DFT results

antifluorite K2Se (Fm-3m) / HSE06@PBE / calculated minimum direct band gap 3.154 eV
monoclinic lithium metavanadate / r²SCAN+U / crystal density 3.03 g/cm³ / decomposition energy (negative if stable) -2 meV atom⁻¹; vs lab value: density = 3.0005 g/cm³ (monoclinic)
(SBr3)(BBr4) (R3m) / r²SCAN+D4 / calculated minimum vertical gap between the valence and conduction bands 1.49 eV
MgZnO2 (magnesium zinc oxide) (R3m), (11-20) face, 6.5 Å thick film / PBE+D3(BJ) (remark: doubtful: it includes the strain energy of another functional's geometry) / surface energy per unit area 1.64 J/m2
trilithium antimonide (Fm-3m), +1% [111] uniaxial strain, lateral dimensions fixed / LDA / E_strain 0.461 meV atom⁻¹ / uniaxial stress (+ tensile, − compressive) 1.055 GPa
FeNiGe (iron nickel germanide) (Pnma) / r2SCAN / crystal density 8.37 g/cm³ / cohesive energy 4.51 eV per atom / D(E_F) 0.236 per eV per atom
LaAuSb2 (P4/nmm) / r²SCAN+rVV10 / crystal density 9.21 g/cm³ / decomposition energy (negative if stable) 32 meV atom⁻¹ / cohesive energy 4.25 eV per atom / D(E_F) 0.24 per eV per atom
A15 Nb3Ga / rVV10 / DOS within ~0.2 eV of E_F 1.521 states/eV per atom
Al3AsSb2 (P3m1), +1.5% axial strain in the [0001] direction / GW (G0W0@LDA) / calculated minimum direct band gap 0.744 eV
ZrMoTeO8 (P3m1), sheet, 2 layers / PET-OMAD-S+D3(BJ) (machine-learned potential) / energy of cleavage 0.51 J/m2
(0001)-oriented ruthenium metal surface, 8.6 Å thick film / LDA / surface energy per unit area 3.22 J/m2
AlB4N4P (Cm) / rev-vdW-DF2 / cell volume per atom 11.3 Å3/atom
mercury thioindate (I-4) / HSE06 / cell volume per atom 26.5 Å3/atom; vs lab value: HgIn2S4 (Fd-3m): volume = 22.57 Å³/atom (diffraction)
Y-Au-Sn compound YAuSn (P63mc) / r2SCAN / crystal density 9.51 g/cm³ / decomposition energy (negative if stable) 51 meV atom⁻¹ / cohesive energy 4.51 eV per atom / D(E_F) 0.119 per eV per atom
InBN2 (P-4m2), -1% (001) biaxial strain / PBEsol / softest optical mode frequency at q = 0 (negative if unstable) 240.7 cm⁻¹
Cs2KBiF6 (Fm-3m) / HSE06 / total magnetic moment per atom 0.00 μ_B/atom